Simulation summary

Task: estimate the MACE-MPA-0+D3(BJ) (machine-learned potential) result for inverse perovskite Ca$_{3}$SnO (-1.5% (001) biaxial strain).
Answer: mean atomic volume 22 Å³ per atom
In experiments on unstrained Ca3SnO (Pm-3m), the volume is 22.59 Å³/atom (diffraction).

Task: estimate the PBE result for SiC (P3m1) (-0.75% (0001) biaxial strain).
Answer: strain energy per atom 2.192 meV per atom and ⟨σ$_{∥}$⟩ (tension positive) -4.165 GPa

Task: estimate the PBE result for Cs2MnCl4 (I4/mmm).
Answer: enthalpy of formation -1.7 eV per atom
As measured, Cs2MnCl4 (phase not stated) has a formation enthalpy of -333.8 kcal/mol (298 K, solution calorimetry).

Task: estimate the r2SCAN+rVV10 result for TlPaSe$_{3}$ (P6$_{3}$mc).
Answer: enthalpy of formation -1.1 eV per atom